DFT results

[r2SCAN meta-GGA] TbBS₃ (space group Pna2₁, orthorhombic): volume = 19.3 Å³ per atom; vs experimental value: volume = 19.09 Å³/atom (298 K, diffraction)
[r2SCAN meta-GGA] TiCaO₃ (space group R3̄, rhombohedral): volume = 12.1 Å³ per atom; vs experimental value: TiCaO3 (Pnma): volume = 11.17 Å³/atom (298 K, diffraction)
[r²SCAN+D3(BJ)] WSSe (space group Pnma, orthorhombic): volume = 19.4 Å³ per atom
[r2SCAN meta-GGA] PtCo₂ (space group C2/m, monoclinic): volume = 12.5 Å³ per atom
[OFR2] L12 SnNi₃ (space group Pm3̄m, cubic), +0.5% biaxial strain in the (001) plane: volume = 12.5 Å³ per atom; vs experimental value: unstrained SnNi3 (Pm-3m): volume = 13.03 Å³/atom (diffraction)
[GGA-PBEsol] Zr₂La₂O₇ pyrochlore, +1.2% biaxial strain in the (111) plane: volume = 14.3 Å³ per atom; vs experimental value: unstrained Zr2La2O7 (Fd-3m): volume = 14.35 Å³/atom (diffraction)
[SevenNet-0 (machine-learned potential)] PbCu₅ (space group R32, rhombohedral): volume = 14.5 Å³ per atom
[GGA-PBEsol] InNaBr₄ (space group I4̄, tetragonal): volume = 38.4 Å³ per atom; vs experimental value: InNaBr4 (P212121): volume = 32.80 Å³/atom (diffraction)